Calculated properties

compound  symmetry  system  theory  remark  result  experimental value
orthorhombic Pd$_3$Ag$_4$Au  Immm  -  r2SCAN meta-GGA  -  imaginary dielectric function ε$_2$ (interband only) at 0.5 eV 37; imaginary dielectric function ε$_2$ (interband only) at 0.75 eV 34; imaginary dielectric function ε$_2$ (interband only) at 1 eV 20; imaginary dielectric function ε$_2$ (interband only) at 1.25 eV 18; imaginary dielectric function ε$_2$ (interband only) at 1.5 eV 16; imaginary dielectric function ε$_2$ (interband only) at 2 eV 13  -
orthorhombic NaCuHfSe$_3$  Pnma  -  r2SCAN meta-GGA  -  incompressibility 39 GPa  -
β-BiTaO$_4$  -  -  Boltzmann equation in r2SCAN  -  off-diagonal fraction κ$_{OD}$/κ$_L$ at 300 K (BTE, r2SCAN) 31.94 %; lattice thermal conductivity anisotropy ratio κ$_{max}$/κ$_{min}$ at 300 K (BTE, r2SCAN) 1.40; lattice thermal conductivity along the least conductive direction at 300 K (r2SCAN) 1.71 W/(m·K); mean relative spectral width of the phonon modes at 300 K from Boltzmann transport theory at the r²SCAN level 3.97 %; κ$_l$,avg (300 K, phonon BTE, r2SCAN) 2.03 W/(m·K)  -
Sr4FeSnO8  P4/mmm  -  r2SCAN+U  -  density of states at the Fermi level with spin-orbit coupling 0.04 per eV per atom  -
BaLaV2O6  P4/nmm  -  HSE06 hybrid DFT  -  ΔH$_f$ -3.1 eV atom⁻¹  -
trigonal Hf$_3$SSe$_3$Te$_2$  P3m1  -  r2SCAN-L  doubtful: it includes the strain energy of another functional's geometry  ΔH$_f$ -1.3 eV atom⁻¹  -
monoclinic Y$_6$AsP$_3$Se$_2$  C2/m  -  r2SCAN meta-GGA  -  single-crystal elastic constant C46 -9.0 GPa  -
triclinic C$_{14}$H$_8$N$_4$S$_6$  P-1  -  r2SCAN+rVV10  -  density of states effective mass for electrons 6.4 m_e; conduction band effective density of states N$_c$ at 300 K 4e+20 cm^-3; CB1–CB2 separation 0.01 eV; hole eff. mass 2.4 m_e; m*$_{DOS}$,h 3.3 m_e; effective density of states in the valence band at 300 K 1.5e+20 cm^-3  -
hexagonal Rh$_2$B  P6$_3$/mmc  spin-orbit: if heavy  linear response in r2SCAN  -  electron-phonon coupling constant λ 0.48  -
C-type Y$_2$O$_3$  -  Na replacing Y, lattice site 8a (0 0 0), growth environment most favourable for its incorporation  r2SCAN with HSE06 band edges  further charges may be stable  formation energy at the VBM for charge state 0 4.17 eV; formation energy at the VBM for charge state -1 4.56 eV; formation energy at the VBM for charge state -2 6.07 eV  -
trigonal MgHfN$_2$  P3m1  -  HSE06 hybrid DFT  -  cell length a 3.249 Å; c 5.429 Å; crystal density 7.720 g/cm3; average distance from each atom to its closest neighbor 2.074 Å; shortest bond length from Mg to its first coordination sphere 2.016 Å; longest Mg bond length in the first coordination shell 2.154 Å  -
fluorite-type PbO$_2$  -  at 3 GPa  r2SCAN meta-GGA  -  average volume per atom 12 Å³ per atom  PbO2 (P42/mnm) at ambient pressure: volume = 13.88 Å³/atom (diffraction)
rhombohedral BaZr(BO$_3$)$_2$  R-3c  -  r2SCAN meta-GGA  -  ΔH$_f$ -3.2 eV atom⁻¹  -
NdEr3S6  P21/m  -  r2SCAN meta-GGA  -  single-crystal elastic constant C46 -0.3 GPa  -
tetragonal LaCu$_2$Sb$_2$O$_4$Te$_2$  I4/mmm  -  r2SCAN+rVV10  -  main component V$_{zz}$ of the EFG tensor at O 9.15 ×10²¹ V/m²; oxygen electric field gradient (EFG) asymmetry parameter 0.77; absolute value of eQV_zz/h at the oxygen nucleus 5.66 MHz; highest O NQR frequency 1.56 MHz; main component V$_{zz}$ of the EFG tensor at Te -6.07 ×10²¹ V/m²; tellurium electric field gradient (EFG) asymmetry parameter 0.00  -
tetragonal Sc$_2$AlN$_3$  I4/mmm  at 1.5 GPa  DFT (PBEsol)  -  lowest zone-centre optic mode frequency (negative when imaginary) 151.2 cm⁻¹  -